formula & symmetry & system & functional & computed E$_{gap}$ [eV] & measured \\
\hline
tetragonal FrRb$_{2}$TaTe$_{4}$ & I$\bar{4}$2m & - & HSE06 & 2.02 & - \\
trigonal Mn$_{2}$Rh$_{3}$Ge(11$\bar{2}$0) slab & P$\bar{3}$m1 & 8.5 Å film & PBEsol & 0.00 & - \\
orthorhombic Ba$_{2}$Y$_{2}$CuPtO$_{8}$ & Pnma & - & HSE06 & 2.79 & - \\
TiSnPtS6 & P3m1 & -0.8% biaxial strain in the (0001) plane & ωB97X & 5.25 & - \\
trigonal MgBe$_{2}$N$_{2}$ & P$\bar{3}$m1 & - & r2SCAN & 4.78 & - \\
triclinic C$_{20}$H$_{16}$Br$_{4}$FeS$_{8}$Se$_{8}$ & P$\bar{1}$ & +1% uniaxial strain along [010], other dimensions held & r2SCAN+D3(BJ) & 0.00 & - \\
tetragonal HgAl$_{2}$O$_{4}$ & P$\bar{4}$2m & - & GW (G0W0@r2SCAN) & 3.60 & - \\
monoclinic Ca$_{2}$SiO$_{4}$ & C2/c & - & HSE06 & 6.34 & - \\
orthorhombic Rb$_{4}$Ag$_{2}$BiSb & Amm2 & - & HSE06 & 1.60 & - \\
orthorhombic RbCa$_{2}$Cl$_{5}$ & Immm & - & HSE06 & 6.24 & - \\
C18H16Cl4N2O2 & P-1 & - & HSE06 & 2.51 & - \\
tetragonal Hg$_{2}$Cd$_{2}$ZnTe$_{5}$ & I$\bar{4}$m2 & - & HSE06 & 0.88 & - \\
orthorhombic PbSc$_{2}$S$_{4}$ & Pnma & - & HSE06 & 2.40 & - \\
C6H15Cl3CuN2O & Pna21 & - & B1WC & 2.69 & - \\
Mn3PtPdNi7 & Pmmm & - & PBEsol & 0.00 & - \\
zinc-blende AlAs & - & +1.2% shear strain between [001] and [110] & r2SCAN & 1.75 & unstrained AlAs (cubic, F-43m): band gap 2.16 eV (indirect) \\
tetragonal Cd$_{4}$TeSe$_{3}$ & I$\bar{4}$2m & - & r2SCAN+rVV10 & 0.98 & - \\
SnInScTe4 & - & sheet & PBEsol & 0.00 & - \\
monoclinic Na$_{3}$ScSb$_{2}$S$_{6}$ & C2/m & - & r2SCAN & 1.71 & - \\
GeH2F2 & C2/m & - & r2SCANh+SOC & 3.55 & - \\
CrB-type MnB & - & -1.6% biaxial strain in the (010) plane & PBEsol+DMFT & 0.00 & unstrained MnB (Pnma): band gap 0 eV (a metal, no gap) \\
WPtAg & P4/nmm & - & PBEsol & 0.00 & - \\
trigonal Nb$_{4}$Ta$_{3}$Mo$_{2}$ & P$\bar{3}$m1 & at 2 GPa & HSE06 & 0.00 & - \\
cubic HfNb$_{3}$C$_{4}$ & Pm$\bar{3}$m & - & OFR2 & 0.00 & - \\
orthorhombic Mg$_{3}$ZnO$_{4}$ & Pmmm & - & TASK & 4.95 & - \\
orthorhombic Ba$_{5}$SrAs$_{4}$ & Immm & - & HSE06 & 0.24 & - \\
orthorhombic ZrSn$_{3}$O$_{8}$ & Pmmm & - & r2SCAN & 2.27 & - \\
tetragonal LaCuGa$_{2}$Al & I$\bar{4}$m2 & - & LDA & 0.00 & - \\
rhombohedral La$_{3}$YZr$_{4}$O$_{14}$ & R$\bar{3}$m & - & GW (G0W0@r2SCAN) & 5.73 & - \\
tetragonal Cd$_{2}$TeSe & P$\bar{4}$m2 & - & r2SCAN+rVV10 & 0.92 & - \\
tetragonal HfSiO$_{4}$ & I4$_{1}$/amd & - & HSE06 & 7.24 & HfSiO4 (amorphous): band gap 6.0 eV \\
tetragonal Sn$_{2}$TiO$_{4}$ & P4$_{2}$/mbc & - & PBEsol & 1.04 & optical gap 1.5 eV (roughly, the onset of the photovoltage, at an unstated temperature, by surface photovoltage spectroscopy, on a powder) \\